First-principles data

a Pourbaix diagram (r2SCAN, with tabulated energies of ions and oxides) predicts that Ba₄SnSb [No. 141] (pH: 7) has a Pourbaix decomposition energy at pH 7 and 1.23 V of 5.96 eV atom⁻¹, an atomic fraction lost to dissolution or gas evolution at pH 7 and 1.23 V (excluding O and H) of 58 % and a V(O-containing solid products)/V(parent) at pH 7, E = 1.23 V of 0.4.
a Pourbaix diagram (r2SCAN, with tabulated energies of ions and oxides) predicts that Sc₂Hf₅Nb₃C₁₀ [No. 166] (pH: 7) has a Pourbaix decomposition energy at pH 7 and 1.23 V of 6.47 eV atom⁻¹, an atomic fraction lost to dissolution or gas evolution at pH 7 and 1.23 V (excluding O and H) of 50 % and a V(O-containing solid products)/V(parent) at pH 7, E = 1.23 V of 1.5.
a Pourbaix diagram (r2SCAN+U, with tabulated energies of ions and oxides) predicts that YMoO3 [Pnma] (pH: 7) has a Pourbaix decomposition energy at pH 7 and 1.23 V of 0.69 eV atom⁻¹, an atomic fraction lost to dissolution or gas evolution at pH 7 and 1.23 V (excluding O and H) of 100 % and a V(O-containing solid products)/V(parent) at pH 7, E = 1.23 V of 0.0.